Computed values

compound; symmetry; system; theory; remark; result; lab value
VCoSe2; P-4m2, #115; -; r2SCAN+rVV10; -; P(E_F) -100 %; -
C18H16CdN14O2; P-1; -; r2SCAN+rVV10; -; "electric field gradient V_zz at Cd 6.22 ×10²¹ V/m²; η_Q(Cd) 0.41; electric field gradient V_zz at O -12.5 ×10²¹ V/m²; η_Q(O) 0.76; absolute value of the nuclear quadrupole coupling constant of oxygen 7.76 MHz; highest O NQR frequency 2.13 MHz"; -
Zr11Rh4In9; Cmmm; -; r2SCAN; -; "Zr 4d electron count per atom (filled states) 3.0; occupied Zr 4d band center relative to the Fermi level -2.12 eV; Rh 4d electron count per atom (filled states) 8.3; occupied Rh 4d band center relative to the Fermi level -3.20 eV; In 5s electron count per atom (filled states) 1.1; occupied In 5s band center relative to the Fermi level -6.30 eV"; -
Cu4MgSr; F-43m, #216; -; r2SCAN; -; bulk modulus 74 GPa; -
TiRb2F5; P4/mmm, #123; substitutional Ru on the Ti site, on 1 of 4 sublattice sites; r2SCAN; -; ΔE_sub 6.46 eV; -
Au2Se3O10; Cmc21, #36; Au self-interstitial, chemical potentials set by the host's decomposition products; r2SCAN+rVV10 with HSE06 band edges; further charges may be stable; "formation energy E_f of the defect with charge +3 for a Fermi level at the top of the valence band -1.03 eV; formation energy E_f of the defect with charge +2 for a Fermi level at the top of the valence band -1.12 eV; formation energy E_f of the defect with charge +1 for a Fermi level at the top of the valence band -0.51 eV"; -
Ga2Co2Mg; P4/mbm, #127; -; r2SCAN; -; computed band gap 0.00 eV; -
sphalerite (zinc(II) sulfide); -; complex of substitutional Na on the Zn site and a Zn monovacancy; r2SCAN; Na_Zn–v_Zn can rearrange into a lower defect; "metastable (2-/-) CTL above the VBM 1.19 eV; metastable (3-/2-) CTL above the VBM 1.39 eV"; -
wurtzite zinc monoselenide; -; under biaxial strain of -1% in the (11-20) plane; LDA; -; volume per atom 22.0 Å^3/atom; unstrained ZnSe (P63mc): volume 22.39 Å³/atom (diffraction)
Si(111) contacted by BaSi; -; -; r2SCAN with HSE06 band edges; -; "n-type Schottky barrier 0.545 eV; p-type Schottky barrier 0.574 eV"; -
C14H14O2S2; P-1, #2; -; r2SCAN+rVV10; -; electron effective mass 7.20 m0; -
Im-3m Nb(110) on P63/m Si3N4(10-10); -; -; r2SCAN+rVV10; this method failed a lab check: work of separation; W_sep 3.38 J/m^2; -